Compound, Symmetry, Case, Functional, V/N [Å3/atom], observed
Hf6PtAl2, No. 189, at 2 gigapascals, r²SCAN, 20, -
Ag2NiCl6, C2/m, -, r2SCAN+U, 24, -
Pb3S2Cl2, C2/m, -, r2SCAN+rVV10, 32, -
Sc2Ni2Ge, No. 15, -, r²SCAN, 16, -
ZrTiIr6, No. 166, 2/2 SL, MACE-MPA-0 (machine-learned potential), 15, -
Ti2TaN2, No. 12, -, r²SCAN, 11, -
Hf2PtP2, No. 194, -, r²SCAN, 17, -
Mg7Se5Te2, No. 160, -, r²SCAN, 28, -
Mn3P2, P-3m1, -, r²SCAN, 16, -
Ba3Pt4In7, No. 12, -, r²SCAN, 25, -
Ta2Ru5Si, No. 55, -, r²SCAN, 14, -
Zr3O3N2, No. 63, -, r2SCAN+rVV10, 14, -
Sc2CrB6, No. 55, -, r²SCAN, 9, volume 8.91 Å³/atom (diffraction)
MnFe2Co8Ni, Cmm2, -, MEAM (force field), 11, -
LiHI, No. 71, -, r2SCAN+rVV10, 26, -
Hg3ZnS2Se2, No. 156, -0.5% strain applied along the [1-100] axis, PBEsol, 25, -
V0.75Cr0.25, Im-3m, random alloy, r²SCAN, 13, -
Nb2MnAu9, No. 123, -, PBEsol, 17, -
Cs4K2SbAs, No. 187, -, r2SCAN+rVV10, 46, -
Fr2RbHgF6, No. 225, -, r²SCAN, 22, -
Ti3PtZn2, No. 99, -, r²SCAN, 16, -
ZrTi4Rh, C2/m, -, r²SCAN, 17, -
EuCuBi, No. 194, -, PBEsol, 25, -
EuGe2-type BaSi2, -, -, HSE06, 25, volume 25.20 Å³/atom (diffraction)
Tl3BiO3, P21/m, -, r2SCAN+rVV10, 21, -
Nd4InSbS9, No. 96, -, HSE06, 24, "volume 23.53 Å³/atom (293 K, diffraction)"
Hf3O5, No. 9, -, r²SCAN, 12, -
BeZnPo2, I-42d, -, HSE06+D3, 27, -
SrP3, No. 12, -, r²SCAN, 22, -
Rb3LaCl6, No. 12, -, r²SCAN, 37, -
SrMg2AuSn, No. 107, -, r²SCAN, 26, -
FeNi2Au, No. 166, -, EAM (force field), 13, -